First-principles data

Q: What does GGA-PBEsol give for cubic BAs?
A: The reciprocal of the direction-averaged inverse hole effective mass is 0.232 m_e, the isotropic shear modulus μ (Hill approximation) is 129.0 GPa, the Hill-averaged Young's modulus is 296.3 GPa, the second-order elastic constant C$_{11}$ is 277.8 GPa and the second-order elastic constant C$_{12}$ is 71.67 GPa.
In experiments on BAs (F-43m), the shear modulus is 128 GPa (cubic), the Young's modulus is 388 GPa (cubic, single crystal), the C11 is 291 GPa (single crystal, 295 K, picosecond interferometry) and the C12 is 76 GPa (single crystal, 295 K, picosecond interferometry).